DFT results

According to r²SCAN, brookite (TiO2) (for T = 300 K) has a Λ_median of heat-carrying phonons of 24 nm, a median group velocity of heat-carrying phonons of 4.1 km/s and a median τ of heat-carrying phonons of 3.8 ps.

At the HSE06 + SOC level, positive charge carriers (holes) in yttrium scandium fluoride YScF6 (space group Fm-3m, No. 225) shows a 300 K Seebeck coefficient when doped to 1e+18 carriers per cubic centimeter of 825 μV K⁻¹, a 300 K Seebeck coefficient when doped to 1e+19 carriers per cubic centimeter of 627 μV K⁻¹, a 300 K Seebeck coefficient when doped to 1e+20 carriers per cubic centimeter of 429 μV K⁻¹ and a 300 K Seebeck coefficient when doped to 1e+21 carriers per cubic centimeter of 231 μV K⁻¹.

At the r²SCAN level, FeCo2Pt intermetallic (space group P4/mmm, No. 123) shows a ΔE_f of -0.16 eV per atom.

According to r2SCAN + SOC, the silver cadmium gallium selenide AgCd2GaSe4 (space group I-42m, No. 121) (remark: The undoped crystal's own electrons and holes change the coefficient by 10 μV/K or more up to 10¹⁸ per cm³ at 900 K, and the second set's often at heavier doping and lower temperature too. Those values hang on the gap, and on giving electrons and holes the same relaxation time. r2SCAN usually makes a gap too narrow. HSE06 gives these bands a gap of 1.39 eV) has a Seebeck coefficient S of the undoped material at 600 K of -572 μV K⁻¹ and a Seebeck coefficient S of the undoped material at 900 K of -396 μV K⁻¹.

According to optB88-vdW, alpha-SnS (space group Pnma, No. 62) has a magnetic moment of 0.00 μB per atom.

According to r²SCAN, MgHf2Rh4Sn intermetallic (space group R-3m, No. 166) has an interband imaginary permittivity ε″ at 3 eV of 12 and an interband imaginary permittivity ε″ at 5 eV of 15.

According to r2SCAN+rVV10 with HSE06 band edges, a Ni-for-W substitution (Ni(W)) in tungstenite (WS2) (space group P6_3/mmc, No. 194) (under the most favorable growth conditions for the defect) has a ΔE_f(q = +2) with the Fermi energy at the VBM of 3.49 eV, a ΔE_f(q = +1) with the Fermi energy at the VBM of 2.87 eV, a ΔE_f(q = 0) with the Fermi energy at the VBM of 2.91 eV, a ΔE_f(q = -1) with the Fermi energy at the VBM of 3.60 eV, a ΔE_f(q = -2) with the Fermi energy at the VBM of 5.01 eV and a ΔE_f(q = -3) with the Fermi energy at the VBM of 6.79 eV.

At the r2SCAN+rVV10 level, demicheleite-(Br) (BiSBr) (space group Pnma, No. 62) shows an energy above the ground-state hull of 0.0 meV/atom, a cohesion energy of 3.02 eV per atom, a theoretical density of 6.50 g/cm^3 and a ΔE_f with SOC of -0.551 eV per atom. In the lab, it shows a density of 6.83 g/cm³ (298 K, X-ray) and a formation enthalpy of -0.5811 eV/atom (powder, 298 K, decomposition pressure measurements).

According to r²SCAN, the calcium zirconium cobalt phosphide CaZrCo4P4 (space group P4/mmm, No. 123) has a compression modulus of 148 GPa.

At the SCAN level, ottemannite Sn2S3 (space group Pnma) shows a lattice parameter a of 9.108 angstrom, a unit-cell parameter b of 3.758 angstrom and a cell length c of 14.303 angstrom. In experiments on it, a = 8.864, b = 3.747, c = 14.02 Å (diffraction, on the paper's own axes).

According to r2SCAN+rVV10 with HSE06 band edges, the double perovskite Ca3WO6(001)/orthorhombic CaH2(001) interface, coincidence cell 2 has a valence band discontinuity ΔE_v (positive if higher in the film) of -1.22 eV and a conduction band discontinuity ΔE_c (positive if higher in the film) of -0.733 eV.

According to HSE, the potassium sodium cerium bromide KNa2CeBr6 (space group R3, No. 146) has a calculated direct gap E_g^dir of 4.85 eV.

At the r²SCAN level, Sr2SF2 (space group P-3m1) shows an electron mass m* in the basal (ab) plane of 0.65 mₑ and an electron m* (∥ c) of 0.43 mₑ.

According to r2SCAN + SOC, Ba2BN2Cl (space group R-3m) has a spin-orbit-induced spin splitting in the valence band of 0.00 meV, a valence-band linear Rashba/Dresselhaus spin-splitting coefficient of 0.00 eV Å, an energy separation of the spin-split conduction bands of 0.00 meV and a linear spin-splitting coefficient of the conduction band of 0.00 eV Å.

At the BEEF-vdW level, a neutral Pd vacancy (V(Pd)) in TaRuPtPd intermetallic (space group Pmmm, No. 47) (32-atom supercell, elemental reference states) (remark: doubtful: it includes the strain energy of another functional's geometry) shows a ΔE_f of 2.03 eV.

According to r2SCAN+rVV10, the cobalt vanadium selenide CoVSe3 (space group Ama2, No. 40) has an energy above the ground-state hull of 148 meV/atom, a cohesion energy of 4.14 eV per atom and a theoretical density of 5.22 g/cm^3.